DFT results

YPt3(100) on top of Bi2O2Se(101) was studied in r2SCAN+rVV10, where its shortest distance across equals 2.49 Å.

Within DFT (r2SCAN), Ti3AsN [Cmcm] is found to have a colour CIELAB (L*) of 78, a colour CIELAB (a*) of 1, a colour CIELAB (b*) of 6 and a colour CIELAB (C*) of 6.

Within r2SCAN+U, MnCu4Cl6F [F-43m] is found to have a field gradient Vzz (Cu) of 2.79 ×10²¹ V/m², a field gradient's asymmetry (Cu) of 0.00, a quadrupole coupling size (Cu) of 14.8 MHz, a highest NQR line (Cu) of 7.41 MHz, a field gradient Vzz (Mn) of 0.00 ×10²¹ V/m² and a field gradient Vzz (Cl) of -12.7 ×10²¹ V/m².

a PdCa4O6(11-20) slab [R-3c] (top layer Ca2O2, then Ca, from the bulk band edges) was studied in hybrid DFT (HSE06), where its surface electron affinity equals 1.66 eV.

Within DFT (r2SCAN), Ba2SO5 [C2] is found to have an energy of formation of -1.79 eV/atom.

WNiZn2O6 [P2_1/c] was studied in r2SCAN+U, where its sizes of spin moments (with spin-orbit coupling, Ni) equals 1.69 μB.

Within hybrid DFT (HSE06), TaPbSe2 [P-6m2] is found to have a Debye temperature of 189 K. Experimentally, it has a Debye temperature of 145 K (single crystal, calorimetric, low-temperature heat capacity).

Within DFT (r2SCAN), an AuK3Te(041) slab [Cmcm] is found to have a surface energy of 0.19 J/m2.

Ca2PN3 [Cmce] was studied in DFT (r2SCAN), where its rms displacement at 298 K (N, a) equals 0.078 Å, its rms displacement at 298 K (N, b) equals 0.076 Å and its rms displacement at 298 K (N, c) equals 0.072 Å.

Ga2Y3ScN6 [P3m1] was studied in hybrid DFT (HSE06), where its calculated band gap equals 2.03 eV.

Sc3Mg12Zr [P4/mmm] was studied in DFT (r2SCAN), where its interband ε2 (0.5 eV) equals 80, its interband ε2 (0.75 eV) equals 42, its interband ε2 (1 eV) equals 25, its interband ε2 (1.25 eV) equals 20, its interband ε2 (1.5 eV) equals 20 and its interband ε2 (2 eV) equals 16.

Within DFT (r2SCAN), Au3BaCsH6 [R3] is found to have an electron mass (in the ab plane) of 0.42 m_e and an electron mass (along c) of 1.2 m_e.